Calculated properties

| Crystal | Space group | Case | expt. | Theory | Cell volume per atom [Å³ per atom] |
|---|---|---|---|---|---|
| Cs2Sb | Pnma, no. 62 | - | volume 46.27 Å³/atom (diffraction) | LDA | 43.5 |
| MgRh4B4 | P42/nmc | - | - | r²SCAN | 11.2 |
| MnAl (manganese aluminum) | Pm-3m, no. 221 | +2% biaxial strain in the (111) plane | - | HSE06 | 15.5 |
| rock-salt magnesium oxide | - | - | volume 9.28 Å³/atom (77 K, diffraction) | r²SCAN | 9.3 |
| Ac2CaNTl | P4/mmm, no. 123 | - | - | r2SCAN+rVV10 | 28.2 |
| AsBiP2Sc4 | P2/m, no. 10 | - | - | SCAN+rVV10 | 20.8 |
| TiOCl (titanium(III) oxychloride) | Pmmn, no. 59 | - | volume 17.06 Å³/atom (diffraction) | r2SCAN+D3 | 16.8 |
| ordered Zr0.5Ti0.5F3 | R-3m, no. 166 | - | Zr0.5Ti0.5F3 (Fm-3m): volume 17.29 Å³/atom (diffraction) | r2SCAN+U | 17.6 |
| EuLaLiSe3 | C2/m, no. 12 | - | - | r2SCAN+rVV10 | 26.5 |
| AlAs4B2Ga | Ima2, no. 46 | - | - | HSE06 | 18.1 |
| Nb2Al | P42/mnm | - | - | r²SCAN | 17.1 |
| TiCo | Pm-3m | +2% biaxial strain in the (110) plane | - | MACE-MPA-0 (machine-learned potential) | 13.5 |
| chalcopyrite copper aluminum diselenide | I-42d, no. 122 | +0.5% uniaxial strain along [001] | unstrained CuAlSe2 (I-42d): volume 21.54 Å³/atom (diffraction) | HSE06 | 21.9 |
| BiO3Sc | Cc, no. 9 | +3% biaxial strain in the (001) plane | unstrained BiO3Sc (C2): volume 13.73 Å³/atom (diffraction) | PET-OMAD-S (machine-learned potential) | 14.0 |
| HfS2 | Cmc21 | - | - | rev-vdW-DF2 | 22.3 |
| Ca2Au2AsSb | P3m1 | +1% biaxial strain in the (0001) plane | - | PBEsol | 22.8 |
| As2Ge2Ir6KSi2Sr2 | I4/mmm, no. 139 | - | - | r²SCAN | 19.6 |
| GaNaP | C2/m, no. 12 | - | - | HSE06 | 21.1 |
| Pt2Pu | Fd-3m, no. 227 | - | volume 18.53 Å³/atom (diffraction) | HSE06 | 18.8 |
| Mg6NiCoO8 | P4/mmm | - | - | r2SCAN+U | 9.3 |
| In2PAs | P3m1 | - | - | MACE-MPA-0 (machine-learned potential) | 28.1 |
| S4Se2Sn2Ti | P3m1, no. 156 | - | - | r2SCAN+D3(BJ) | 22.8 |
| Br3ClRu | Cmcm, no. 63 | - | - | r2SCAN+rVV10 | 26.3 |
| RbHgSe | Pmm2 | - | - | r2SCAN+rVV10 | 42.1 |
| orthorhombic copper germanium selenide | Imm2, no. 44 | +1% biaxial strain in the (001) plane | unstrained Cu2GeSe3 (Cc): volume 21.48 Å³/atom (293 K, diffraction) | HSE06 | 22.0 |
| Ag2IrO5 | C2/c, no. 15 | - | - | r²SCAN | 12.1 |
| AlGa4NP4 | P1 | -2.4% biaxial strain in the (001) plane | - | GFN1-xTB (tight binding) | 19.5 |
| ordered RuGe0.5Si0.5 | P2_1, no. 4 | - | - | r²SCAN | 13.7 |
| Ba2CdBr6 | P-31m | - | - | rev-vdW-DF2 | 38.0 |
| C16H22CuN4O10 | P-1, no. 2 | - | - | r2SCAN+rVV10 | 8.5 |
| AlInPSb | P2_1/m, no. 11 | - | - | HSE12s | 22.7 |
| Fe2Lu2O7 | Fd-3m, no. 227 | - | - | r2SCAN+U | 11.1 |